Simulation summary

[hybrid DFT (HSE06)] Bi2In2RbCs5As2 (Cm): calculated smallest direct band-gap energy E_g,dir = 0.95 eV, calculated E_g (with SOC) = 0.64 eV
[DFT (r2SCAN)] RuScGe (P-62m): shear modulus μ = 90.4 GPa, elastic modulus = 228 GPa, lateral contraction ratio ν = 0.26, density = 7.51 g/cm3, inverse volume compressibility = 157 GPa, elastic anisotropy index Aᵁ = 0.39
[DFT (r2SCAN)] Zn3Ni4Nb (R-3m): V/N = 12.3 A^3/atom
[DFT (r2SCAN)] AlGa2Pd5 (Pbam): interband ε_2 at 0.5 eV = 67, interband ε_2 at 0.75 eV = 77, interband ε_2 at 1 eV = 61, interband ε_2 at 1.25 eV = 35, interband ε_2 at 1.5 eV = 23, interband ε_2 at 2 eV = 16
[DFT (r2SCAN)] SnZn3Te4 (I-42m): effective mass of electrons = 0.23 mₑ
[r2SCAN+rVV10] yttrium scandate (100) (Pnma) covered by BaSiN2(010) (Cmce): ideal work of separation (W_sep) = 0.697 J/m^2, closest atomic contact across the interface = 2.62 Å, interfacial dipole = -1.68 eV
[DFT (r2SCAN)] Al6Ru5Fe (Immm): PDOS(E_F) of iron 3d orbitals per eV per atom of Fe = 0.39, PDOS(E_F) of ruthenium 4d orbitals per eV per atom of Ru = 0.42, PDOS(E_F) of aluminum 3p orbitals per eV per atom of Al = 0.12
[r2SCAN+rVV10 with HSE06 band edges] potassium triselenide (010) (Cmc2_1) on top of sodium lutetium sulfide (10-14) (R-3m), coincidence cell 2: VBM of K2Se3 relative to NaLuS2 = 0.568 eV, CBM of K2Se3 relative to NaLuS2 = -1.20 eV
[r2SCAN+rVV10] Ba2GeBi5 (I4mm): barium 5p occupation number per atom = 6.0, occupied Ba 5p band center relative to the Fermi level = -14.06 eV, germanium 4s occupation number per atom = 1.8, occupied Ge 4s band center relative to the Fermi level = -7.71 eV, germanium 4p occupation number per atom = 2.6, occupied Ge 4p band center relative to the Fermi level = -2.62 eV
[DFT (r2SCAN)] Li2AgRuF8 (Cmmm): effective mass of holes in the c direction = 0.38 mₑ
[DFT (r2SCAN)] Nd4Cu2O7 (C2/m) (remark: 4f levels left out): calculated smallest direct band-gap energy E_g,dir = 2.48 eV
[r2SCAN+rVV10 with HSE06 band edges] MoZnTeO6 (P2_12_12), F_O, multiplicity 4, Wyckoff letter c, fractional position 0.22, 0.67, 0.11: zero-phonon line energy E_ZPL for capture of a hole by the defect with charge 0 = 3.32 eV, reorganization energy for hole capture by the q = 0 defect = 0.98 eV, mean phonon energy ħω for hole capture at q = 0 = 70 meV, lower-bound estimate of the Huang–Rhys parameter S for hole trapping in charge state 0 = 14.1, classical barrier for nonradiative hole capture in charge state 0 = 1.39 eV, photoluminescence peak energy for radiative recombination of a valence-band hole with the defect in charge state 0 = 2.34 eV
[DFT (r2SCAN)] wurtzite BeO (P63mc), F on O's site next to a vacancy of O (remark: F_O–v_O(-2) has rearranged away from the named sites): double acceptor level (-2/-1) above E_v = 7.47 eV
[r2SCAN+rVV10] C15H16N2O (Cc): energy separation between the two highest valence bands = 0.26 eV
[DFT (r2SCAN)] CuMg (Pm-3m): V/N = 15.2 A^3/atom
[r2SCAN+rVV10] cuprous oxide (110) (Pn-3m) covered by gallium antimonide (110) (F-43m): closest atomic contact across the interface = 1.98 Å
[r2SCAN with HSE06 band edges] WSr3N4 (Pmn2_1), W_N, at (0.2, 0.69, 0.55) on the 4b Wyckoff position (remark: further charges may be stable): double donor level (+1/+2) above E_v = 1.27 eV, double donor level (+1/+2) below E_c = 1.85 eV, donor level (0/+1) above E_v = 2.27 eV, donor level (0/+1) below E_c = 0.86 eV, transition level (-2/0) above E_v = 3.10 eV, transition level (-2/0) below E_c = 0.03 eV
[DFT (r2SCAN)] Ag3Zn3In (P63/m), neutral Zn-on-Ag antisite, 28-atom cell, from the pure elements: E_form = 0.24 eV
[DFT (r2SCAN)] Cr3Ba2As2O2 (I4/mmm): maximum sphere-projected spin moment = 3.13 μ_B; vs experimental value: ordered moment = 3.3 μB (for Cr, neutron powder diffraction)
[HSE06 + SOC] SnZnAg2TeS3 (Cm): electrical conductivity per relaxation time σ/τ of the undoped material at 600 K = 0.0012 ×10¹⁸ per Ω m s, electrical conductivity per relaxation time σ/τ of the undoped material at 900 K = 0.037 ×10¹⁸ per Ω m s
[DFT (r2SCAN)] CuBaTe2S4 (I-42m): interband ε_2 at 3 eV = 5.3, interband ε_2 at 5 eV = 6.0
[r2SCAN+rVV10 with HSE06 band edges] cobalt(0001) deposited on scandium phosphate (100) (zircon type): n-type Schottky barrier = 2.18 eV
[hybrid DFT (HSE06)] Cd2PmF7 (I4/m) (remark: 4f levels left out): calculated VBM–CBM gap = 6.12 eV
[DFT (PBEsol)] Sn2MgBeAs4 (I-42m): lowest zone-center optical phonon frequency (negative if imaginary) = 67.58 cm-1